{"compound": "CaGe3S4", "space_group": "Pm", "method": "r²SCAN+rVV10", "density of states effective mass for electrons [m0]": 0.50, "CB effective density of states at 300 K [per cm³]": 8.9e+18, "CB1–CB2 separation [eV]": 0.53, "effective hole mass [m0]": 0.54, "effective hole mass for density of states calculations [m0]": 0.99, "hole effective density of states (Nv) at 300 K [per cm³]": 2.5e+19}
{"compound": "monoclinic KEuPSe4", "space_group": "No. 11", "method": "optB86b-vdW", "μ_spin(Eu) [μB]": 6.74}
{"compound": "VNi3/β-Ga2O3(100)", "method": "DFT (r2SCAN)", "specific interfacial energy [J m⁻²]": 0.75}
{"compound": "Ru2BeGe", "space_group": "Fm-3m", "method": "DFT (r2SCAN)", "shear modulus μ [GPa]": 114, "Young's modulus E [GPa]": 296}
{"compound": "CdIn2Se4", "space_group": "P-42m", "system": "at 300 K", "method": "r²SCAN+rVV10", "100 × F_cubic/F_harmonic at classical thermal displacements": 20, "Γ_4ph as a percentage of Γ_total for heat-carrying phonons": 17, "percentage of lattice thermal conductivity from wave-like tunnelling": 2}
{"compound": "alpha-Cu3V2O8", "space_group": "No. 2", "method": "r²SCAN+U", "incompressibility [GPa]": 78, "experiment": "bulk modulus = 52 GPa (high-pressure synchrotron X-ray diffraction)"}
{"compound": "TiTaC", "space_group": "P3m1", "method": "DFT (r2SCAN)", "titanium 3d occupation number per atom": 2.8, "centroid of the occupied Ti 3d PDOS (E_F = 0) [eV]": -2.02, "tantalum 5d occupation number per atom": 3.9, "centroid of the occupied Ta 5d PDOS (E_F = 0) [eV]": -2.64, "carbon 2p occupation number per atom": 3.3, "centroid of the occupied C 2p PDOS (E_F = 0) [eV]": -3.97}
{"compound": "tetragonal Ba2Cr2OSe2F2", "space_group": "No. 139", "method": "hybrid DFT (HSE06)", "computed direct gap E_g^dir [eV]": 1.55}
{"compound": "orthorhombic InAl2As3", "space_group": "No. 44", "system": "-1.2% biaxial strain in the (001) plane", "method": "GFN1-xTB (tight binding)", "cell volume per atom [Å³ per atom]": 22.6}
{"compound": "tetragonal ZrO2", "space_group": "No. 141", "system": "temperature: 300", "method": "Boltzmann equation in PET-MAD, on a structure that the potential relaxed and DFT didn't", "mean LTC at 300 K (phonon Boltzmann equation, machine-learned force field) [W m⁻¹ K⁻¹]": 9.38, "lattice thermal conductivity (LTC) along the highest-LTC direction, MLFF-based BTE, 300 K [W m⁻¹ K⁻¹]": 11.08, "lowest principal lattice thermal conductivity (LTC) at 300 K from a phonon BTE calculation with a machine learning potential (MLP) [W m⁻¹ K⁻¹]": 5.97, "ratio of largest to smallest principal lattice thermal conductivity at 300 K from the phonon Boltzmann equation with a machine-learnt potential": 1.86, "average isotopically pure lattice thermal conductivity at 300 K (BTE, machine-learning potential) [W m⁻¹ K⁻¹]": 9.44, "mode-averaged relative phonon linewidth ⟨Γ/ω⟩ (MLFF + BTE, 300 K) [%]": 2.62, "experiment": "ZrO2 (phase not stated): thermal conductivity = 2 W/(m K) (typical value)"}
{"compound": "triclinic Mn2V3Sb(PO4)6", "space_group": "No. 1", "system": "121Sb Mössbauer parameters", "method": "DFT (r2SCAN)", "Sb isomer shift relative to InSb [mm/s]": 9.49, "nuclear quadrupole coupling constant of antimony [mm/s]": -0.24, "EFG V_zz (Sb) [×10²¹ V/m²]": 0.55, "electric field gradient asymmetry η at the antimony nucleus": 0.80}
{"compound": "orthorhombic Ca3Au4Al4", "space_group": "No. 71", "method": "DFT (r2SCAN)", "C44 [GPa]": 18.2, "C55 [GPa]": 20.0, "C66 [GPa]": 60.1}